Calculated properties

GGA-PBEsol run on rock-salt potassium bromide (KBr) finished: mean linear expansion coefficient α at room temperature = 39.63 ×10⁻⁶ K⁻¹, entropy at 298.15 K = 96.26 J/(mol K); vs experimental value: linear thermal expansion coefficient 38.5 10⁻⁶/K (rocksalt), standard entropy 95.9 J/(mol K) (298 K)
DFT-LDA run on bcc potassium (K) (remark: doubtful) finished: mean linear expansion coefficient α at room temperature = 55.23 ×10⁻⁶ K⁻¹, thermodynamic Grüneisen parameter γ_th at room temperature = 1.207, heat capacity at constant pressure (300 K) = 26.80 J/(mol K), entropy at 298.15 K = 59.97 J/(mol K); vs experimental value: linear thermal expansion coefficient 82.8 10⁻⁶/K (bcc, 293 K), Grüneisen parameter 1.34 (293 K, from expansion), heat capacity 29.6 J/(mol K) (bcc, 293 K), standard entropy 64.68 J/(mol K) (bcc, 298 K)
GGA-PBEsol run on Hf₃TaC₄ (Pm-3m) finished: mean linear expansion coefficient α at room temperature = 5.513 ×10⁻⁶ K⁻¹, thermodynamic Grüneisen parameter γ_th at room temperature = 1.756, heat capacity at constant pressure (300 K) = 151.44 J/(mol K), entropy at 298.15 K = 158.24 J/(mol K)
GGA-PBEsol run on rock-salt niobium carbide (NbC) finished: mean linear expansion coefficient α at room temperature = 5.640 ×10⁻⁶ K⁻¹, thermodynamic Grüneisen parameter γ_th at room temperature = 1.940, heat capacity at constant pressure (300 K) = 37.54 J/(mol K), entropy at 298.15 K = 35.18 J/(mol K); vs experimental value: linear thermal expansion coefficient 7 10⁻⁶/K (NaCl type, 293 to 1273 K, nominal 20-1000 C mean, from bond distances), heat capacity 36.8 J/(mol K) (298 K), standard entropy 35.1 J/(mol K) (298 K)
PET-OMAD-S (machine-learned potential) run on tantalum (Ta) (Im-3m) finished: mean linear expansion coefficient α at room temperature = 7.844 ×10⁻⁶ K⁻¹, thermodynamic Grüneisen parameter γ_th at room temperature = 1.825, heat capacity at constant pressure (300 K) = 24.64 J/(mol K), entropy at 298.15 K = 43.26 J/(mol K); vs experimental value: linear thermal expansion coefficient 6.6 10⁻⁶/K (fibre), Grüneisen parameter 1.68, heat capacity 25 J/(mol K) (293 K, listed as c_v), standard entropy 41.472 J/(mol K) (bcc, 298 K)
PET-OMAD-S (machine-learned potential) run on Mg₄Ag₃AuSb₄ (P-43m) finished: mean linear expansion coefficient α at room temperature = 18.47 ×10⁻⁶ K⁻¹, thermodynamic Grüneisen parameter γ_th at room temperature = 1.993, heat capacity at constant pressure (300 K) = 297.8 J/(mol K), entropy at 298.15 K = 486.6 J/(mol K)
GGA-PBE run on rock-salt sodium bromide (NaBr) finished: mean linear expansion coefficient α at room temperature = 44.59 ×10⁻⁶ K⁻¹, thermodynamic Grüneisen parameter γ_th at room temperature = 1.769, heat capacity at constant pressure (300 K) = 52.20 J/(mol K), entropy at 298.15 K = 89.10 J/(mol K); vs experimental value: linear thermal expansion coefficient 41.8 10⁻⁶/K (300 K), Grüneisen parameter 1.56 (298.15 K, thermodynamic), heat capacity 51.38 J/(mol K) (298 K), standard entropy 86.8 J/(mol K) (298.15 K, evaluated compilation)
PET-OMAD-S (machine-learned potential) run on Pt₆ZnSn (Fm-3m) finished: mean linear expansion coefficient α at room temperature = 12.45 ×10⁻⁶ K⁻¹, thermodynamic Grüneisen parameter γ_th at room temperature = 3.160, heat capacity at constant pressure (300 K) = 200.40 J/(mol K), entropy at 298.15 K = 325.12 J/(mol K)
PET-OMAD-S (machine-learned potential) run on yttrium orthovanadate (YVO4) (I4₁/amd) finished: mean linear expansion coefficient α at room temperature = 4.016 ×10⁻⁶ K⁻¹, thermodynamic Grüneisen parameter γ_th at room temperature = 0.671, heat capacity at constant pressure (300 K) = 112.20 J/(mol K), entropy at 298.15 K = 116.22 J/(mol K); vs experimental value: linear thermal expansion coefficient 7.3 10⁻⁶/K, heat capacity 115 J/(mol K) (zircon, 298 K)
PET-OMAD-S (machine-learned potential) run on titanium nitride (TiN) finished: mean linear expansion coefficient α at room temperature = 5.597 ×10⁻⁶ K⁻¹, thermodynamic Grüneisen parameter γ_th at room temperature = 1.455, heat capacity at constant pressure (300 K) = 36.76 J/(mol K), entropy at 298.15 K = 30.28 J/(mol K); vs experimental value: linear thermal expansion coefficient 9.35 10⁻⁶/K (298 to 1373 K), heat capacity 8.86 cal/(mol K) (298.15 K, low-temperature calorimetry), standard entropy 7.24 cal/(mol K) (S(298.15 K) - S(0 K))
GGA-PBEsol run on calcium oxide (CaO) finished: mean linear expansion coefficient α at room temperature = 11.82 ×10⁻⁶ K⁻¹, thermodynamic Grüneisen parameter γ_th at room temperature = 1.599, heat capacity at constant pressure (300 K) = 42.88 J/(mol K), entropy at 298.15 K = 40.20 J/(mol K); vs experimental value: linear thermal expansion coefficient 13.8 10⁻⁶/K (273 to 1973 K), Grüneisen parameter 1.19 (lime, 298 K), heat capacity 42.8 J/(mol K), standard entropy 9.5 cal/(mol K) (298 K, heat capacity measurements)
PET-OMAD-S (machine-learned potential) run on B2 LuAu finished: mean linear expansion coefficient α at room temperature = 14.98 ×10⁻⁶ K⁻¹, thermodynamic Grüneisen parameter γ_th at room temperature = 2.240, heat capacity at constant pressure (300 K) = 50.88 J/(mol K), entropy at 298.15 K = 109.20 J/(mol K)
GGA-PBEsol run on lithium (Li) (Fm-3m) finished: mean linear expansion coefficient α at room temperature = 35.27 ×10⁻⁶ K⁻¹, thermodynamic Grüneisen parameter γ_th at room temperature = 0.780, heat capacity at constant pressure (300 K) = 23.44 J/(mol K), entropy at 298.15 K = 26.48 J/(mol K); vs experimental value: Li (Im-3m): linear thermal expansion coefficient 47 10⁻⁶/K (polycrystal, 273 to 373 K), heat capacity 23.6 J/(mol K) (298.15 K), standard entropy 29.1 J/(mol K) (298.15 K, evaluated compilation); Li (bcc, Im-3m): Grüneisen parameter 0.9
PET-OMAD-S (machine-learned potential) run on Cu3AgI4 (P-43m) finished: mean linear expansion coefficient α at room temperature = 11.03 ×10⁻⁶ K⁻¹, thermodynamic Grüneisen parameter γ_th at room temperature = 1.006, heat capacity at constant pressure (300 K) = 196.88 J/(mol K), entropy at 298.15 K = 377.60 J/(mol K)
PET-OMAD-S (machine-learned potential) run on Sc₃TiRu₄ (Im-3m) finished: mean linear expansion coefficient α at room temperature = 9.071 ×10⁻⁶ K⁻¹, thermodynamic Grüneisen parameter γ_th at room temperature = 1.682, heat capacity at constant pressure (300 K) = 188.40 J/(mol K), entropy at 298.15 K = 241.76 J/(mol K)
PET-OMAD-S (machine-learned potential) run on rock-salt rubidium bromide (RbBr) (Fm-3m) finished: mean linear expansion coefficient α at room temperature = 43.28 ×10⁻⁶ K⁻¹, thermodynamic Grüneisen parameter γ_th at room temperature = 1.661, heat capacity at constant pressure (300 K) = 52.60 J/(mol K), entropy at 298.15 K = 108.82 J/(mol K); vs experimental value: linear thermal expansion coefficient 37.6 10⁻⁶/K (300 K), Grüneisen parameter 1.43 (NaCl structure, 298 K, thermal expansion data), heat capacity 52.8 J/(mol K) (298.15 K, evaluated compilation), standard entropy 110 J/(mol K) (298.15 K, evaluated compilation)
PET-OMAD-S (machine-learned potential) run on TaV (Pm-3m) finished: mean linear expansion coefficient α at room temperature = 8.537 ×10⁻⁶ K⁻¹, thermodynamic Grüneisen parameter γ_th at room temperature = 1.683, heat capacity at constant pressure (300 K) = 48.30 J/(mol K), entropy at 298.15 K = 73.58 J/(mol K)
GGA-PBEsol run on Ir₃Pd (Pm-3m) finished: mean linear expansion coefficient α at room temperature = 7.363 ×10⁻⁶ K⁻¹, thermodynamic Grüneisen parameter γ_th at room temperature = 2.561, heat capacity at constant pressure (300 K) = 101.52 J/(mol K), entropy at 298.15 K = 146.60 J/(mol K)
GGA-PBEsol run on rock-salt sodium iodide (NaI) finished: mean linear expansion coefficient α at room temperature = 41.69 ×10⁻⁶ K⁻¹, thermodynamic Grüneisen parameter γ_th at room temperature = 1.731, heat capacity at constant pressure (300 K) = 52.14 J/(mol K), entropy at 298.15 K = 97.72 J/(mol K); vs experimental value: linear thermal expansion coefficient 45.5 10⁻⁶/K (300 K), Grüneisen parameter 1.9 (298.15 K, thermodynamic), heat capacity 52.1 J/(mol K) (298 K), standard entropy 98.5 J/(mol K) (298 K)
PET-OMAD-S (machine-learned potential) run on α-chromium (Cr), pressurized to 6 GPa finished: mean linear expansion coefficient α at room temperature = 8.232 ×10⁻⁶ K⁻¹, thermodynamic Grüneisen parameter γ_th at room temperature = 2.019, heat capacity at constant pressure (300 K) = 22.23 J/(mol K), entropy at 298.15 K = 21.97 J/(mol K); vs experimental value: Cr (Im-3m) at ambient pressure: linear thermal expansion coefficient 4.9 10⁻⁶/K (298 K, CRC Handbook value), Grüneisen parameter 0.9 (298 K, heat capacity taken from Debye model, expansion and bulk modulus), heat capacity 5.55 cal/(mol K) (298.16 K); Cr (bcc, Im-3m) at ambient pressure: standard entropy 23.6 J/(mol K) (298 K)
GGA-PBE run on zinc-blende ZnS finished: mean linear expansion coefficient α at room temperature = 7.942 ×10⁻⁶ K⁻¹, thermodynamic Grüneisen parameter γ_th at room temperature = 0.886, heat capacity at constant pressure (300 K) = 45.68 J/(mol K), entropy at 298.15 K = 60.38 J/(mol K); vs experimental value: linear thermal expansion coefficient 6.7 10⁻⁶/K (cubic), Grüneisen parameter -0.14 (zincblende, low-temperature limit, from thermal expansion), heat capacity 45.8 J/(mol K) (cubic, 300 K), standard entropy 57.7 J/(mol K) (cubic, 298 K)
GGA-PBEsol run on MgZn₃O₄ (Pm-3m) finished: mean linear expansion coefficient α at room temperature = 12.86 ×10⁻⁶ K⁻¹, thermodynamic Grüneisen parameter γ_th at room temperature = 1.942, heat capacity at constant pressure (300 K) = 170.88 J/(mol K), entropy at 298.15 K = 170.96 J/(mol K)
DFT-LDA run on rock-salt CsCl (Fm-3m) finished: mean linear expansion coefficient α at room temperature = 26.20 ×10⁻⁶ K⁻¹, thermodynamic Grüneisen parameter γ_th at room temperature = 1.440, heat capacity at constant pressure (300 K) = 50.72 J/(mol K), entropy at 298.15 K = 100.08 J/(mol K); vs experimental value: CsCl (Pm-3m): linear thermal expansion coefficient 46 10⁻⁶/K, Grüneisen parameter 1.97 (at normal volume (V/V0 = 1)), heat capacity 52.48 J/(mol K) (300 K), standard entropy 101 J/(mol K) (298.15 K, evaluated compilation)
PET-OMAD-S (machine-learned potential) run on Nb₂VB₆ (R-3m) finished: mean linear expansion coefficient α at room temperature = 6.067 ×10⁻⁶ K⁻¹, thermodynamic Grüneisen parameter γ_th at room temperature = 1.425, heat capacity at constant pressure (300 K) = 146.88 J/(mol K), entropy at 298.15 K = 115.56 J/(mol K)
GGA-PBEsol run on rock-salt tantalum carbide (TaC) finished: mean linear expansion coefficient α at room temperature = 5.420 ×10⁻⁶ K⁻¹, thermodynamic Grüneisen parameter γ_th at room temperature = 2.007, heat capacity at constant pressure (300 K) = 37.40 J/(mol K), entropy at 298.15 K = 41.78 J/(mol K); vs experimental value: linear thermal expansion coefficient 6.7 10⁻⁶/K (polycrystal, 298 to 1273 K), heat capacity 8.79 cal/(mol K) (298 K), standard entropy 42.4 J/(mol K) (B1, 298 K)
PET-OMAD-S (machine-learned potential) run on HgAlGaS₄ (I-4) finished: mean linear expansion coefficient α at room temperature = 9.144 ×10⁻⁶ K⁻¹, thermodynamic Grüneisen parameter γ_th at room temperature = 0.650, heat capacity at constant pressure (300 K) = 155.89 J/(mol K), entropy at 298.15 K = 215.46 J/(mol K)
GGA-PBEsol run on L12 AlCu3 (Pm-3m) finished: mean linear expansion coefficient α at room temperature = 14.55 ×10⁻⁶ K⁻¹, thermodynamic Grüneisen parameter γ_th at room temperature = 2.030, heat capacity at constant pressure (300 K) = 95.92 J/(mol K), entropy at 298.15 K = 121.92 J/(mol K); vs experimental value: AlCu3 (phase not stated): heat capacity 96.4 J/(mol K) (298 K)
GGA-PBEsol run on rock-salt rubidium fluoride (RbF) (Fm-3m) finished: mean linear expansion coefficient α at room temperature = 34.53 ×10⁻⁶ K⁻¹, thermodynamic Grüneisen parameter γ_th at room temperature = 1.657, heat capacity at constant pressure (300 K) = 50.60 J/(mol K), entropy at 298.15 K = 80.82 J/(mol K); vs experimental value: linear thermal expansion coefficient 27.5 10⁻⁶/K (295 K), Grüneisen parameter 1.4 (298 K, thermodynamic Grüneisen parameter), heat capacity 12.062 cal/(mol K) (298 K), standard entropy 75.3 J/(mol K) (rock-salt, 298 K)
GGA-PBEsol run on zinc telluride (ZnTe) finished: mean linear expansion coefficient α at room temperature = 7.843 ×10⁻⁶ K⁻¹, thermodynamic Grüneisen parameter γ_th at room temperature = 0.835, heat capacity at constant pressure (300 K) = 48.36 J/(mol K), entropy at 298.15 K = 81.96 J/(mol K); vs experimental value: linear thermal expansion coefficient 8.19 10⁻⁶/K (cubic, 283 K), Grüneisen parameter 0.07 (zincblende, low-temperature limit, from thermal expansion), heat capacity 51 J/(mol K) (cubic, 300 K), standard entropy 78.2 J/(mol K) (298 K)
GGA-PBEsol run on B2 MgAg (Pm-3m), pressurized to 10 GPa finished: mean linear expansion coefficient α at room temperature = 12.31 ×10⁻⁶ K⁻¹, thermodynamic Grüneisen parameter γ_th at room temperature = 1.779, heat capacity at constant pressure (300 K) = 47.46 J/(mol K), entropy at 298.15 K = 66.36 J/(mol K); vs experimental value: MgAg (Pm-3m) at ambient pressure: heat capacity 48.8 J/(mol K) (290 to 373 K, mean over 17-100 C); MgAg (Pm-3m) at ambient pressure: linear thermal expansion coefficient 21 10⁻⁶/K (293 K)
PET-OMAD-S (machine-learned potential) run on TaV₃ (Fm-3m) finished: mean linear expansion coefficient α at room temperature = 9.895 ×10⁻⁶ K⁻¹, thermodynamic Grüneisen parameter γ_th at room temperature = 1.766, heat capacity at constant pressure (300 K) = 96.00 J/(mol K), entropy at 298.15 K = 137.44 J/(mol K)
GGA-PBEsol run on K8SeS3 (Pm-3m) finished: mean linear expansion coefficient α at room temperature = 26.12 ×10⁻⁶ K⁻¹, thermodynamic Grüneisen parameter γ_th at room temperature = 1.307, heat capacity at constant pressure (300 K) = 299.0 J/(mol K), entropy at 298.15 K = 484.7 J/(mol K), ⟨ε_∞⟩ = 3.216, mean long-wavelength refractive index = 1.794